At the r²SCAN level, a Ga atom occupying an Al lattice site adjacent to the O self-interstitial in alpha-alumina (space group R-3c) shows a complex binding energy (energy cost of separating the pair) for Ga_Al^0 + O_i^+ → (Ga_Al-O_i)^+ of 0.13 eV, a complex binding energy (energy cost of separating the pair) for Ga_Al^0 + O_i^0 → (Ga_Al-O_i)^0 of 0.03 eV and a complex binding energy (energy cost of separating the pair) for Ga_Al^0 + O_i^2- → (Ga_Al-O_i)^2- of 0.23 eV. At the r²SCAN level, VRe (space group Pm-3m) shows a CIELAB lightness of 79, a CIELAB a* (+ red, − green) of -1, a b* (CIELAB color) of 0.00 and a C* (CIELAB color) of 1. According to GFN1-xTB (tight binding), β1-trinickel silicide (-2% biaxial strain in the (110) plane) has a strain-induced change in total energy of 1.869 meV atom⁻¹ and an average in-plane stress (σ_xx + σ_yy)/2 (tensile > 0) of -1.403 GPa. According to r2SCAN+rVV10, the orthorhombic AlGaN2 (100) [wurtzite (11-20)]/HfO2 (011) [Pbca] interface, lattice match 2 has a work per unit area to separate the interface into two free surfaces of 2.16 J m-2, a shortest distance across the interface of 1.80 Å and a potential step due to the interface dipole of 0.972 eV. At the r2SCAN+rVV10 level, the orthorhombic SrRuO3 (010)/cubic Pd3Sn (100) interface shows a work per unit area to separate the interface into two free surfaces of 2.38 J m-2, a shortest distance across the interface of 2.13 Å and a contact potential across the interface of -0.122 eV. At the r2SCAN+rVV10 level, C14H12CoF2O6 (space group P21/c) shows a Bader volume averaged over Co sites of 9.1 Å³, a Bader volume averaged over H sites of 5.2 Å³, a Bader volume averaged over C sites of 9.7 Å³, a Bader volume averaged over O sites of 15.0 Å³ and a Bader volume averaged over F sites of 16.5 Å³. At the r2SCAN+rVV10 level, amorphous Si63Ba37 oxynitride with 51% N (remark: a learned potential made the glass) shows a ⟨Z*⟩ of Ba of 2.68 e, a ⟨Z*⟩ of N of -2.36 e, a ⟨Z*⟩ of O of -2.04 e and a ⟨Z*⟩ of Si of 2.96 e. At the r2SCAN+rVV10 level, Cd2HgMgS4 (space group I-42m) shows a principal component of the electric field gradient at the magnesium site of -0.113 ×10²¹ V/m², a (V_xx − V_yy)/V_zz at the Mg site of 0.00, a Mg NQCC (absolute value) of 0.543 MHz, a highest ν_NQR(Mg) of 0.163 MHz, a principal component of the electric field gradient at the cadmium site of -0.65 ×10²¹ V/m² and a (V_xx − V_yy)/V_zz at the Cd site of 0.00. At the r2SCAN+rVV10 level, AgYSrSe3 (space group P2_1/m) shows a distance to the convex hull of 0.0 meV atom⁻¹, an atomization energy per atom of 4.69 eV per atom and a ρ_calc of 5.56 g/cc. At the r²SCAN level, hexagonal Al3Pu shows a N_6d(E_F) of Pu in states/(eV·Pu atom) of 0.38, a N_5f(E_F) of Pu in states/(eV·Pu atom) of 2.18 and a N_3p(E_F) of Al in states/(eV·Al atom) of 0.17. According to PET-OMat-S (machine-learned potential), Na3GaI4 (space group I4/mmm) (-3% uniaxial strain along [110]) has a strain-induced change in total energy of 1.895 meV atom⁻¹ and a uniaxial stress (+ tensile, − compressive) of -0.568 GPa. According to HSE06, Cs2CdSn (space group Cmcm) has a calculated bandgap of 0.63 eV. At the r2SCAN+DMFT at 600 K with no U on the anions, paramagnetic, at long wavelengths level, TiYO3 (space group P-1) (double counting: following, bands: r2scan, kelvin: 600, wavelength: 633) shows a n(ω→0) from DMFT of 3.02. According to PET-MAD-S 1.6 (machine-learned potential), BaAgCl6 (space group R-3m) has an elastic stiffness c44 of 20.91 GPa, a ν_H of 0.306, a longitudinal wave speed c_L in a polycrystal of 3.566 km/s, an aggregate shear-wave velocity V_S of 1.887 km/s and a Debye characteristic temperature from elastic data of 211.2 K. According to HSEsol, defect chalcopyrite CdIn2Te4 (space group I-4) has a mean atomic volume of 34.6 Å^3/atom. Experimentally, it has a volume of 34.10 Å³/atom (diffraction). According to r²SCAN, V3AuO9 (space group C2/c) has a highest longitudinal-optic (LO) polar mode frequency of 1060 cm^-1. At the r²SCAN level, Ga3Au4Ba2Si (space group P-4m2) shows a bulk resistivity times mean free path along the axis where the product is largest of 56.2 ×10⁻¹⁶ Ω m². At the r2SCAN+rVV10 shifted to the HSE06 gap level, CaSnCl6 (space group C2/m) shows a refractive index n (λ → ∞) of 1.79, an electronic contribution to the dielectric constant of 3.20, an index of refraction n for 589 nm light of 1.82, a long-wavelength birefringence of 0.017, a refractive-index anisotropy at 589 nm of 0.016 and an Abbe value of 31. At the r2SCAN+U level, V2O3F (space group Cmcm) shows a m_e*[100] of 9.8 m0, an effective mass of electrons along the crystallographic b axis of 12 m0 and an effective mass of electrons along the crystallographic c axis of 15 m0. According to r2SCAN+rVV10 with HSE06 band edges, P42/mcm AgTaF6(001) on P-1 HfZrO4(001) [baddeleyite (001)] has a valence band discontinuity ΔE_v (positive if higher in AgTaF6) of -0.07 eV and a conduction band discontinuity ΔE_c (positive if higher in AgTaF6) of -0.24 eV. At the r2SCAN with spin–orbit coupling level, TiPdBa2O6 (space group Fm-3m) (remark: The undoped crystal's own electrons and holes change the coefficient by 10 μV/K or more up to 10¹⁹ per cm³ at 600 K and up to 10²⁰ at 900 K, and the second set's often at heavier doping and lower temperature too. Those values, of which some even have their sign reversed, hang on the gap, and on giving electrons and holes the same relaxation time. r2SCAN usually makes a gap too narrow. HSE06 gives these bands a gap of 2.05 eV) shows a S (undoped, 600 K) of -630 uV/K and a S (undoped, 900 K) of -428 uV/K. According to WC, L12 PtMn3 (space group Pm-3m) has a mean density of states in a window of roughly ±0.4 eV centred on E_F of 1.350 states/eV per atom, a spin polarisation near the Fermi level of -15.78 % and a maximum local spin moment of 3.567 μB. In experiments on it, the ordered moment is 3 μB (cubic, for Mn, 77 K). According to r²SCAN, AuAg3S2 (space group R32) (remark: signs depend on the cell's orientation) has an electro-optical coefficient r11 of -9.88 pm/V and an electro-optical coefficient r41 of -1.09 pm/V. According to r2SCAN with spin–orbit coupling, electrons as charge carriers in lead dioxide (PbO2) (space group Pnma) (remark: The undoped crystal's own electrons and holes change the coefficient by 10 μV/K or more up to 10¹⁹ per cm³ at 300 K, up to 10¹⁹ at 600 K and up to 10²⁰ at 900 K, and the second set's often at heavier doping and lower temperature too. Those values hang on the overlap, and on giving electrons and holes the same relaxation time. r2SCAN can close a real gap) has a Seebeck coefficient S at T = 600 K and doping concentration 1e+18 cm⁻³ of -52 uV/K, a Seebeck coefficient S at T = 600 K and doping concentration 1e+19 cm⁻³ of -54 uV/K and a Seebeck coefficient S at T = 600 K and doping concentration 1e+20 cm⁻³ of -47 uV/K.